Calculations on Cs2InH5 (space group P4/mmm, #123) ([110] axis strained uniaxially by +2%) with r2SCAN yield a V/N of 22.4 Å3/atom.
With r2SCAN, we obtain for Ge5SnS5Se (space group P3m1, #156) (under 3 GPa) a V/N of 20.5 Å3/atom.
With PET-OMat-S (machine-learned potential), we obtain for zinc-blende GaSb (space group F-43m) (+1.6% biaxial strain in the (111) plane) a V/N of 30.8 Å3/atom.
Calculations on Ti3Mo3PtAl (space group R3, #146) with PET-MAD-S 1.6 (machine-learned potential) yield a V/N of 15.5 Å3/atom.
With r2SCAN+U, we obtain for NaAg2UCl8 (space group P-1) a V/N of 28.4 Å3/atom.
With rigid-ion Morse (force field), we obtain for LiNbO3-type magnesium metasilicate a V/N of 8.9 Å3/atom. Experiment gives MgSiO3 (Pbca) a volume of 10.39 Å³/atom (diffraction).
Calculations on Ba8Sr2Zn (space group Immm, #71) with r2SCAN yield a V/N of 59.2 Å3/atom.
Calculations on LiTl2CuSiTe4 (space group Cm, #8) with r2SCAN+rVV10 yield a V/N of 28.0 Å3/atom.
With PBEsol, we obtain for Ag3MnF7 (space group Cm, #8) a V/N of 13.8 Å3/atom.
Calculations on BaAg3As2 (space group C2/m) with r2SCAN yield a V/N of 22.7 Å3/atom.
With r2SCAN, we obtain for β-zinc borate phosphate a V/N of 11.1 Å3/atom. When Zn3(BO3)(PO4) (P-6) is measured, the volume is 11.26 Å³/atom (294 K, diffraction).
With HSE06, we obtain for MoCo7 (space group P-6m2, #187) (remark: doubtful) a V/N of 12.4 Å3/atom.
Calculations on Mg4SSe3 (space group Pmmm, #47) with HSE06 yield a V/N of 19.7 Å3/atom.
With MACE-MPA-0 (machine-learned potential), we obtain for sodium cadmium phosphate (NaCdPO4) (space group I-4, #82) a V/N of 16.1 Å3/atom. In experiments on NaCdPO4 (Pna21), the volume is 12.71 Å³/atom (diffraction).
Calculations on SrCaNb2O6 (space group I-42m, #121) with PBEsol yield a V/N of 12.6 Å3/atom.
With r2SCAN, we obtain for Mn3Ru (space group Immm) a V/N of 13.8 Å3/atom.